First-principles data

rock-salt PbTe [Fm-3m] by r²SCAN+rVV10 => volume 34 Å³/atom [expt.: volume = 29.18 Å³/atom (diffraction)]
K2VF5·H2O [C2/c] by r²SCAN+U => magnetic moment 0.2 μB/atom
Sc2IrGa [P4/mmm] by r2SCAN meta-GGA => states at Fermi level with spin-orbit coupling 0.40 per eV per atom
hexagonal Laves phase MgIr2 by PBEsol + spin-orbit coupling => plasma energy 3.6 eV, root mean square Fermi speed 0.33 ×10⁶ m/s, coupling weighted logarithmic mean phonon energy 13 meV, coupling weighted root mean square phonon energy 15 meV, lambda times mean square phonon energy 130 meV², phonon energy below which half of lambda lies 14 meV
Mg4PdSn [C2/c] by r2SCAN meta-GGA => width of hyperbolic range 0.00 eV, mean interband ε2 from 800 to 2500 nm 49
Zr6SnSi2 [I4/mcm] by r2SCAN meta-GGA => volume 21 Å³/atom
monoclinic Sc3AsTe2 [#12] by HSE06 hybrid DFT => calculated band gap 0.0 eV
orthorhombic indium tin fluoride (InSnF5) [#71] by r2SCAN meta-GGA => energy above hull 83 meV/atom, cohesive energy 3.99 eV/atom, density 4.35 g/cm³, formation energy with spin-orbit coupling -2.544 eV/atom
hexagonal dysprosium iron boride (DyFe3B2) [#191], +6.75% shear strain between [11-20] and [0001] by DFT (PBEsol) (remark: doubtful: a reported test of magnetic order or of stability may not show what is said of it) => magnetic moment 1.2 μB/atom
K3La3HfTe8 [R-3m] by r²SCAN+rVV10 => electrons per atom (filled shells, K 3p) 6.0, band centre from the valence band top (filled shells, K 3p) -13.56 eV, electrons per atom (filled shells, La 5d) 1.8, electrons per atom (filled shells, La 4f) 0.2, band centre from the valence band top (filled shells, La 4f) -0.85 eV, electrons per atom (filled shells, Hf 5d) 2.6
trigonal MgCl2(0001)/6H SiC(0001)B stack by r²SCAN+rVV10 => work of separation 0.232 J/m², shortest distance across 2.76 Å, interface dipole -1.01 eV
tetragonal intermetallic Rh2PdZn3 [#123], +0.5% biaxial strain in the (100) plane by DFT-LDA => density of states within about 0.2 eV of the Fermi level 0.432 states/eV per atom
Ca2Rh3GaGe4 [P-4m2] by r2SCAN meta-GGA => resistivity times mean free path along worst axis 34.0 ×10⁻¹⁶ Ω m²
monoclinic MnSO4 [#15] by HSE06 hybrid DFT => calculated band gap 5.1 eV
ScRuSn2 [I4/mmm] by r2SCAN meta-GGA => width of hyperbolic range 0.00 eV, mean interband ε2 from 800 to 2500 nm 44
YMg3Ga2 [P6/mmm] by r2SCAN meta-GGA => shear modulus 34 GPa, Young's modulus 85 GPa
Ca3Al3NbSi2O14 [P321], interstitial H, in the growth that favours it most by r²SCAN with HSE06 band edges => formation energy with Fermi level in mid gap 0.37 eV
PdNF [P-1] by r²SCAN+rVV10 => mean on site force constant (Pd) 275 N/m, mean on site force constant (N) 794 N/m, mean on site force constant (F) 103 N/m
CaTa2Ru3 [P4/mmm] by r2SCAN meta-GGA => shear modulus 85.6 GPa, Young's modulus 216 GPa, Poisson ratio 0.26, density 11.4 g/cm³, hydrostatic bulk modulus 149 GPa, universal anisotropy index 0.31
orthorhombic sodium copper indium selenide (NaCuIn2Se4) [#40] by r2SCAN meta-GGA => energy relative to the I-42m order 49.94 meV/atom
tetragonal Bi2OS2 [#129], interstitial silver atom by the study of a defect (r²SCAN+rVV10, against HSE06's band edges) => defect's formation energy in mid-gap, under the growth that favours it 0.76 eV, interstitial's formation energy in mid-gap, from its element 0.76 eV
monoclinic mercury platinum chloride (HgPtCl6) [#12], +3% uniaxial strain along [001] by MACE-MPA-0+D3(BJ) (machine-learned potential) => energy relative to the unstrained cell 1.473 meV/atom, uniaxial stress, positive in tension 0.613 GPa
rhombohedral GaAsO3 [#160] by RS-DDH => calculated band gap 5.3 eV
orthorhombic intermetallic BaNiZn2 [#63] by r2SCAN meta-GGA => mean Bader basin volume (Ba) 28.5 Å³, mean Bader basin volume (Ni) 17.5 Å³, mean Bader basin volume (Zn) 20.1 Å³